DFT results

| crystal | symmetry | case | method | volume per atom [A^3/atom] | expt. |
|---|---|---|---|---|---|
| AgCu5 | P4/mmm | external pressure of 5 GPa | HISS | 12.5 | - |
| Y4HfRh5 | P4/mmm | - | DFT-PBEsol | 18.8 | - |
| SrMg2AuAg | Fmm2 | - | DFT-PBEsol | 23.7 | - |
| C5H11KO8S | P2_1 | - | r²SCAN+rVV10 | 8.5 | volume 8.87 Å³/atom (140 K, diffraction) |